When monoclinic Pb<sub>3</sub>ZrTi<sub>2</sub>O<sub>9</sub> (space group Cm, no. 8) is calculated with LDA+U, the theoretical smallest direct gap is 2.838 eV.

When orthorhombic MnMo<sub>2</sub>O<sub>4</sub> (space group Cmcm, no. 63) is calculated with r2SCAN+U, the theoretical density is 6.48 g cm⁻³ and the decomposition energy (negative if stable) is 72 meV atom⁻¹.

We ran r2SCAN+rVV10 on orthorhombic Li<sub>2</sub>MnN<sub>2</sub>H<sub>2</sub> (space group Ima2, no. 46) and found that its theoretical density is 2.71 g cm⁻³ and its atomisation energy per atom is 3.55 eV atom⁻¹.

When B-type Ho<sub>2</sub>O<sub>3</sub> is calculated with DFT-r2SCAN, the E<sub>form</sub> is -3.90 eV atom⁻¹. Experimentally, Ho2O3 (Ia-3) has a formation enthalpy of -449.5 kcal/mol (298 K, combustion calorimetry).

We ran PET-OMat-S (machine-learned potential) on rhombohedral ZrSiC<sub>2</sub> (space group R3m, no. 160) and found that its wavenumber of the lowest-lying optical phonon at the Brillouin zone centre (negative if imaginary) is 137.8 cm-1.

When hexagonal Tl<sub>3</sub>AsO<sub>4</sub> (space group P6<sub>3</sub>, no. 173) is calculated with r2SCAN, averaged at 300 K, the mean hole effective mass m<sub>h</sub>* is 1.83 m_0.

When hexagonal Li<sub>2</sub>Ca<sub>3</sub>AgPb<sub>3</sub> (space group P-6m2, no. 187) is calculated with r2SCAN, harmonic, the lowest optical phonon frequency ω<sub>opt</sub>(Γ) in r2SCAN (< 0 if imaginary) is 44 cm-1, the r2SCAN maximum zone-center phonon frequency without the nonanalytic correction is 342 cm-1, the lowest wavenumber of the cell-doubling phonons calculated with r2SCAN (negative if imaginary) is -35 cm-1, the largest imaginary phonon frequency (r2SCAN, given as negative, 0 if none) is -35 cm-1 and the highest frequency in the r²SCAN phonon dispersion is 355 cm-1.

When tetragonal CdHgTe<sub>2</sub> (space group P-4m2, no. 115) is calculated with SevenNet-0+D3(BJ) (machine-learned potential), the wavenumber of the lowest-lying optical phonon at the Brillouin zone centre (negative if imaginary) is 19.24 cm-1.

We ran DFT-r2SCAN on tetragonal RbN<sub>3</sub> (space group P4/mmm, no. 123) (pressurized to 8 GPa) and found that its unit-cell parameter a is 3.373 Å, its c-axis lattice parameter is 5.485 Å, its theoretical density is 3.393 g cm⁻³, its average nearest-neighbor distance ⟨d<sub>NN</sub>⟩ is 1.595 Å, its shortest Rb–neighbor distance in the first coordination shell is 2.854 Å and its first-shell Rb bond distance (max.) is 2.854 Å. Measurements on RbN3 (tetragonal, I4/mcm) at ambient pressure find a density of 2.79 g/cm³ (298 K).

We ran non-SCC DFTB (tight binding) on cubic C (space group Fd-3m, no. 227) (pressurized to 4 GPa) and found that its mean atomic volume is 5.6 A^3/atom. Experiment gives C (Fd-3m) at ambient pressure a volume of 5.67 Å³/atom (323 K, diffraction).

When a nanosheet of monoclinic In<sub>3</sub>GaSe<sub>4</sub> (space group Pm, no. 6) (2 layers thick) is calculated with PBE+D3(BJ), the cleaving energy is 0.31 J/m^2.

When zinc blende GaAs (+0.75% shear deformation between [110] and [001]) is calculated with DFT-PBEsol, the hole effective mass (harmonic mean over directions) is 0.063 m_0, the E<sub>strained</sub> − E<sub>unstrained</sub> is 0.215 meV atom⁻¹ and the σ<sub>shear</sub> is 0.399 GPa. When unstrained GaAs (F-43m) is measured, the hole mass is 0.5 m_e (298 K).

When trigonal MgZn<sub>2</sub>N<sub>2</sub> (space group P-3m1, no. 164) (temperature: 300) is calculated with self-consistent phonons (a learned potential corrected by r2SCAN, on DFT's structure as the potential relaxed it when warm), the lowest static mode wavenumber in the superlattice at 300 K from SCPH using an r2SCAN-corrected machine-learned force field is 41 cm-1, the lowest cell-doubling ω<sub>static</sub> (SCPH, 300 K, r2SCAN-corrected MLP) is 41 cm-1, the static SCPH frequency of the lowest zone-center optical mode at 300 K using an r2SCAN-corrected MLIP is 141 cm-1, the degree of anharmonicity at 300 K (SCPH, machine-learned potential corrected to r2SCAN) is 0.27, the equilibrium volume at 300 K (SCPH, r2SCAN-corrected MLIP) is 11.04 A^3/atom and the SCPH phonon free energy at 300 K using a machine-learned potential corrected to r2SCAN is 22.9 meV atom⁻¹.

When Lu (space group P63/mmc) is calculated with DFT-PBE, the wavenumber of the lowest-lying optical phonon at the Brillouin zone centre (negative if imaginary) is 69.56 cm-1.

When orthorhombic La<sub>2</sub>NiCu<sub>3</sub> (space group Pmm2, no. 25) is calculated with DFT-r2SCAN, the net magnetic moment μ is 0.00 μB per atom.

When the (010) surface of In2AlP3 (space group Imm2) (18.2 Å film) is calculated with DFT-PBEsol, the average nearest-neighbor distance ⟨d<sub>NN</sub>⟩ is 2.423 Å, the z<sub>max</sub> − z<sub>min</sub> of the slab's atomic positions is 16.47 Å and the shortest nearest-neighbor distance is 2.358 Å.

We ran r2SCAN+rVV10 on gorceixite (BaAl<sub>3</sub>(HPO<sub>4</sub>)(PO<sub>4</sub>)(OH)<sub>6</sub>) (space group Cm, no. 8) and found that its E<sub>form</sub> is -2.35 eV atom⁻¹.

We ran r2SCAN+U on BaCrO2 (space group Cmcm) and found that its theoretical density is 5.48 g cm⁻³.

When trigonal KSrIr (space group P-3m1, no. 164) is calculated with r2SCAN+rVV10, the theoretical VBM–CBM gap is 0.00 eV.

When a rhombohedral Sb(0001) slab (space group R-3m, no. 166) (slab thickness = 14.7 Å) is calculated with r2SCAN+D3(BJ), the theoretical VBM–CBM gap is 0.00 eV. Measurements on bulk Sb (amorphous) find a band gap of 0.1 eV.

We ran r2SCAN+rVV10 on half-Heusler ZrIrAs (space group F-43m) and found that its theoretical VBM–CBM gap is 0.72 eV.

We ran DFT-r2SCAN on orthorhombic BeTiO<sub>3</sub> (space group Amm2, no. 38) and found that its ε<sub>∞</sub> is 3.66, its lowest zone-center optical phonon frequency is 55 cm-1 and its wavenumber of the highest vibrational mode at the Brillouin zone center with TO–LO splitting is 964 cm-1.

When P substituting for Si (site 1 of 3) in Ge5Si3 (space group Cm) (16.7% P) is calculated with AM05, the theoretical E<sub>gap</sub> (HOMO-LUMO) is 0.000 eV.

When RbTlWO4 (space group C2/m) is calculated with DFT-r2SCAN, the theoretical density is 6.17 g cm⁻³, the decomposition energy (negative if stable) is 4 meV atom⁻¹ and the atomisation energy per atom is 5.23 eV atom⁻¹.

When Rb2HgSnTe4 (space group I-42m) is calculated with r2SCAN+rVV10, the bulk modulus K is 20 GPa.

When ZrTiS4 (space group P-3m1) is calculated with DFT (LDA), the G<sub>Hill</sub> is 34.96 GPa, the Hill Young's modulus E<sub>H</sub> is 84.38 GPa, the elastic tensor component C<sub>11</sub> is 154.9 GPa, the elastic tensor component C<sub>12</sub> is 31.35 GPa, the elastic tensor component C<sub>13</sub> is 11.02 GPa and the elastic tensor component C<sub>33</sub> is 62.68 GPa.

We ran DFT-r2SCAN on ErNi4As2 (space group P4_2/mnm) and found that its mismatch between the occupied Ni d states and those of Pd is 0.60 eV.

We ran DFT-r2SCAN on LiBF4 (space group C2221) and found that its E<sub>form</sub> is -3.17 eV atom⁻¹. Experiment gives LiBF4 (P3121) a formation enthalpy of -1838.4 kJ/mol (298 K).

We ran DD-r2SCANH with spin-orbit coupling on orthorhombic NaIO<sub>3</sub> (space group Pnma, no. 62) and found that its theoretical VBM–CBM gap is 6.57 eV.

We ran DFT-PBEsol on trigonal AgCu<sub>2</sub>Al (space group P-3m1, no. 164) and found that its wavenumber of the lowest-lying optical phonon at the Brillouin zone centre (negative if imaginary) is 73.98 cm-1, its e-ph resistivity at 300 K (I ∥ ab) is 5.644 μΩ cm, its 300 K lattice-scattering resistivity along c is 6.290 μΩ cm, its λ<sub>e</sub>-ph is 0.260 and its electron mean free path at 300 K is 17.77 nm.

When VIrGe (space group Pnma) (no spin) is calculated with DFT-r2SCAN, the E<sub>form</sub> is -0.34 eV atom⁻¹.

We ran DFT-r2SCAN on rhombohedral LiNi<sub>2</sub>B (space group R-3m, no. 166) and found that its theoretical density is 5.53 g cm⁻³, its atomisation energy per atom is 4.48 eV atom⁻¹ and its density of states at the Fermi level is 0.28 per eV per atom.